Compound & Symmetry & Case & Theory & Remark & Result & lab value \\
\hline
trigonal AlInMgF6 (0001) & #149 & terminated by half a layer of In over 3 F & DFT-r2SCAN & - & average surface stress (fxx + fyy)/2 (positive in tension) 0.1 N/m & - \\
triclinic C8H6O4 & #2 & - & rVV10 & - & average volume per atom 9.3 Å³/atom & volume 9.85 Å³/atom (298 K, diffraction) \\
monoclinic SbNSe & #14 & - & r²SCAN with spin–orbit coupling & - & valence-band spin splitting 0.00 meV; spin-splitting parameter α of the valence band 0.00 eV Å; energy separation of the spin-split conduction bands 0.00 meV; spin-splitting parameter α of the conduction band 0.00 eV Å & - \\
orthorhombic Zn2Te4O10 & #62 & - & DFT-HSE06 & - & calculated bandgap 3.96 eV & - \\
orthorhombic Cu4SrS3 & #63 & - & DFT-r2SCAN & - & crystallographic density Dx 5.33 g/cc & - \\
Fe2PdMn6 & C2/m & - & DFT-r2SCAN & not the ground state; doubtful & net magnetization 0.27 Bohr magnetons per atom & - \\
C10H20CuN2O6 & P21/c & - & r²SCAN+rVV10 & - & calculated bandgap 1.79 eV & - \\
tetragonal Ir2RuYB & #123 & - & DFT-r2SCAN & - & B0 229 GPa & - \\
tetragonal ordered NaI0.8Br0.2 & #139 & - & r²SCAN+rVV10 & - & hull distance 11 meV/atom; atomisation energy per atom 2.82 eV/atom; crystallographic density Dx 3.71 g/cc; heat of formation with spin-orbit effects included -1.515 eV/atom & - \\
Zr5Si3/diamond(111) interface & - & - & DFT-r2SCAN & - & specific interface energy γi 2.82 J m⁻² & - \\
cubic V2SiO4 & #227 & transition: Néel & HSE06 fit to orders & - & mean-field T_N from exchange constants fitted to magnetic orderings in HSE06 678 K; HSE06 Weiss constant from a fit to ordered spin states -2095 K & - \\
C2PN3Cl4 & Cmcm & - & r²SCAN+rVV10 & - & C44 1.9 GPa; C55 2.2 GPa; C66 6.7 GPa & - \\
hexagonal BN & - & Ni atom occupying a B lattice site (NiB), under the most favorable growth conditions for the defect & r²SCAN+rVV10 with HSE06 band edges & - & E_f(q = +1, EF = E_VBM) 4.12 eV; E_f(q = 0, EF = E_VBM) 5.16 eV; E_f(q = -1, EF = E_VBM) 7.87 eV; E_f(q = -2, EF = E_VBM) 13.09 eV; E_f(q = -3, EF = E_VBM) 19.24 eV & - \\
InAl4As4Sb & R3m & - & DFT-r2SCAN & without LO-TO splitting & highest Γ-point phonon frequency 378 1/cm & - \\
Y2Mg3Ag4 & P-3m1 & - & DFT-r2SCAN & - & intensity reflection coefficient at 450 nm 47 %; intensity reflection coefficient at 550 nm 55 %; intensity reflection coefficient at 633 nm 67 %; intensity reflection coefficient at 650 nm 67 % & - \\
CaPtAs2 & P2/m & - & DFT-r2SCAN & - & ε″ (interband, 3 eV) 11; ε″ (interband, 5 eV) 10 & - \\
cubic Mg13Ba & #226 & - & DFT-r2SCAN & - & intensity reflection coefficient at 450 nm 82 %; intensity reflection coefficient at 550 nm 81 %; intensity reflection coefficient at 633 nm 82 %; intensity reflection coefficient at 650 nm 82 % & - \\
tetragonal HgTe & #136 & - & DFT-r2SCAN & - & ΔHf -0.15 eV/atom & HgTe (F-43m): formation enthalpy -7.6 kcal/mol (298 K) \\
monoclinic La2CaBa3Te6 & #12 & - & DFT-HSE06 & - & calculated band gap including spin-orbit coupling 0.00 eV & - \\
rhombohedral Al5Ga2As2Sb5 & #160 & - & DFT-PBEsol & - & average volume per atom 27.3 Å³/atom & - \\
monoclinic In2Au2Ca & #11 & - & DFT-r2SCAN & - & principal EFG component Vzz at the Ca site 3.57 ×10²¹ V/m²; electric field gradient asymmetry η at the calcium nucleus 0.04; size of the Ca NMR quadrupolar coupling CQ 3.52 MHz; frequency of the uppermost Ca NQR line 0.755 MHz & - \\
orthorhombic MgCaO2 & #62 & electrons & r²SCAN with spin–orbit coupling & - & thermoelectric power (TEP) at 900 K with doping of 1e+18 per cubic centimetre -563 uV/K; thermoelectric power (TEP) at 900 K with doping of 1e+19 per cubic centimetre -368 uV/K; thermoelectric power (TEP) at 900 K with doping of 1e+20 per cubic centimetre -194 uV/K; thermoelectric power (TEP) at 900 K with doping of 1e+21 per cubic centimetre -80 uV/K & - \\
monoclinic In3AsS3 & #8 & temperature: 300, grain: 50 & Boltzmann equation in PET-MAD, on a structure that the potential relaxed and DFT didn't & - & off-diagonal share of the lattice thermal conductivity at 300 K in an MLIP-based BTE calculation 1.26 %; fraction of the scattering of heat-carrying phonons arising from four-phonon (4ph) processes at 300 K in a Boltzmann transport calculation with a machine learning interatomic potential (MLIP) 20.6 %; MLIP-BTE mean free path Λ50 at 50% thermal conductivity accumulation at 300 K 50.8 nm; phonon thermal conductivity along a at 300 K from the BTE with MLIP force constants 4.19 W/m-K; κ_lat along the b axis at 300 K from the phonon Boltzmann equation with a machine-learned potential 5.84 W/m-K; phonon thermal conductivity along the c axis at 300 K from the BTE with an ML potential 2.71 W/m-K & - \\
tetragonal GaAuSr4 & #123 & - & r²SCAN+rVV10 & - & electric field gradient asymmetry η at the gallium nucleus 0.00; size of the Ga NMR quadrupolar coupling CQ 18.4 MHz; frequency of the uppermost Ga NQR line 9.21 MHz & - \\
tetragonal Cu2RaO2 & #141 & - & DFT-r2SCAN & - & principal EFG component Vzz at the Ra site -13.3 ×10²¹ V/m²; electric field gradient asymmetry η at the radium nucleus 0.00; principal EFG component Vzz at the Cu site -9.86 ×10²¹ V/m²; electric field gradient asymmetry η at the copper nucleus 0.50; size of the Cu NMR quadrupolar coupling CQ 52.5 MHz; frequency of the uppermost Cu NQR line 27.3 MHz & - \\
scheelite-type ScLiF4 & - & T/K = 600 & DFT-r2SCAN & - & 50% thermal conductivity accumulation frequency 81 1/cm; 90% thermal conductivity accumulation frequency 355 1/cm & - \\
monoclinic Bi3Se2S2 & #12 & - & r²SCAN+rVV10 & - & ΔHf -0.29 eV/atom & - \\
tetragonal BSi2As & #122 & biaxially strained by +1% in the (100) plane, cell otherwise fixed & r²SCAN+SOC & - & calculated direct band gap 0.253 eV & - \\
MnPd0.5Ni0.5 & #123 & random alloy & DFT-r2SCAN & - & enthalpy of mixing 48.3 meV/atom; regular-solution interaction parameter 0.386 eV per shared site; net spin magnetization 0.00 Bohr magnetons per atom; crystallographic density Dx 8.55 g/cc; excess volume relative to Vegard's law -1.8 % & - \\
orthorhombic Al2Ga3Zr3 & #47 & +1.5% equibiaxial strain in (100) & r²SCAN-L & - & average volume per atom 18.4 Å³/atom & - \\
tetragonal Zn2FeZr3 & #123 & - & DFT-r2SCAN & - & ΔHf -0.24 eV/atom & - \\
hexagonal CuPt3Sc3Ge2 & #189 & - & DFT-r2SCAN & - & ΔHf -1.04 eV/atom & - \\